First-principles data

Crystal; Symmetry; Case; Theory; Thermodynamic driving force for aqueous decomposition at pH 7 and a potential of 1.23 V [eV/atom]; Mole fraction of constituent elements other than O and H leached or evolved as gas at 1.23 V, pH 7 [%]; Pilling–Bedworth ratio for the O-containing solids formed at pH 7 and 1.23 V
Cs18Ti4O17; P-1; pH: 7; a Pourbaix diagram (r²SCAN, with tabulated energies of ions and oxides); 0.87; 82; 0.1
Ti6Ni7; I4/mmm; pH: 7; a Pourbaix diagram (r²SCAN, with tabulated energies of ions and oxides); 5.22; 54; 1.1